{"formula": "monoclinic Fe2Rb2I7", "sg": "Cm, no. 8", "xc": "r²SCAN+U+rVV10", "cell volume per atom [Å³/atom]": 45.5}
{"formula": "tetragonal Al3PSb2", "sg": "I-4m2, no. 119", "case": "at a pressure of 6 GPa", "xc": "DFT-PBEsol", "cell volume per atom [Å³/atom]": 24.0}
{"formula": "monoclinic C18H10Cd2N4O12", "sg": "C2/m, no. 12", "lab value": "volume = 10.63 Å³/atom (295 K, diffraction)", "xc": "r²SCAN+rVV10", "cell volume per atom [Å³/atom]": 10.3}
{"formula": "trigonal MnAgAtO6", "sg": "P312, no. 149", "xc": "DFT (r2SCAN)", "cell volume per atom [Å³/atom]": 12.8}
{"formula": "orthorhombic AlCoNa2O4", "sg": "Imma, no. 74", "xc": "DFT (r2SCAN)", "cell volume per atom [Å³/atom]": 9.1}
{"formula": "wurtzite-derived ZnSiN2", "xc": "DFT (r2SCAN)", "cell volume per atom [Å³/atom]": 10.3}
{"formula": "trigonal BiYO3", "sg": "P-3m1, no. 164", "case": "superlattice period 2 + 2", "xc": "DFT-PBEsol", "cell volume per atom [Å³/atom]": 14.2}
{"formula": "PrRh2SbN", "sg": "Cmcm", "xc": "DFT (r2SCAN)", "cell volume per atom [Å³/atom]": 17.6}
{"formula": "trigonal ScK2Cs3F9", "sg": "P-3m1, no. 164", "xc": "DFT (r2SCAN)", "cell volume per atom [Å³/atom]": 20.7}
{"formula": "A-site-ordered perovskite Mn4Cu3YO12", "sg": "Im-3, no. 204", "lab value": "volume = 9.54 Å³/atom (diffraction)", "xc": "r²SCAN+U", "cell volume per atom [Å³/atom]": 9.6}
{"formula": "monoclinic MgNaRbO2", "sg": "C2/c, no. 15", "case": "under biaxial strain of -1.5% in the (001) plane", "xc": "TM", "remark": "doubtful: the cell isn't fully relaxed", "cell volume per atom [Å³/atom]": 15.5}
{"formula": "Cu3Sn4", "sg": "C2/m", "xc": "DFT (r2SCAN)", "cell volume per atom [Å³/atom]": 19.7}
{"formula": "tetragonal NpPa2CdO8", "sg": "I-4m2, no. 119", "xc": "DFT (r2SCAN)", "cell volume per atom [Å³/atom]": 13.0}
{"formula": "tetragonal Au2Ho", "sg": "I4/mmm, no. 139", "lab value": "volume = 20.15 Å³/atom (diffraction)", "xc": "AM05", "cell volume per atom [Å³/atom]": 19.8}
{"formula": "NaSe", "sg": "P-62m", "xc": "DFT (LDA)", "remark": "doubtful", "cell volume per atom [Å³/atom]": 23.9}
{"formula": "rhombohedral RhTlF6", "sg": "R-3, no. 148", "xc": "DFT-PBEsol", "cell volume per atom [Å³/atom]": 13.7}
{"formula": "monoclinic SrSiS3", "sg": "C2/m, no. 12", "xc": "DFT (r2SCAN)", "cell volume per atom [Å³/atom]": 23.6}
{"formula": "Zr5V", "sg": "C2/m", "xc": "DFT-PBEsol", "cell volume per atom [Å³/atom]": 20.5}
{"formula": "trigonal ScAcTeO6", "sg": "P312, no. 149", "xc": "MACE-MPA-0+D3(BJ) (machine-learned potential)", "cell volume per atom [Å³/atom]": 14.7}
{"formula": "tetragonal ordered Sc0.5Al0.5N", "sg": "P4/mmm, no. 123", "case": "under biaxial strain of +2.4% in the (001) plane", "xc": "PET-MAD-S 1.6+D3(BJ) (machine-learned potential)", "cell volume per atom [Å³/atom]": 10.2}
{"formula": "rhombohedral Ta15Sr2O32", "sg": "R-3, no. 148", "xc": "DFT (r2SCAN)", "cell volume per atom [Å³/atom]": 12.6}
{"formula": "monoclinic Pa2BrCl8", "sg": "C2/m, no. 12", "xc": "r²SCAN+rVV10", "cell volume per atom [Å³/atom]": 34.3}
{"formula": "monoclinic BaSiS3", "sg": "C2/m, no. 12", "xc": "MACE-MPA-0 (machine-learned potential)", "cell volume per atom [Å³/atom]": 26.8}
{"formula": "rhombohedral Sn2NaKI6", "sg": "R3, no. 146", "xc": "r²SCAN+rVV10", "cell volume per atom [Å³/atom]": 41.7}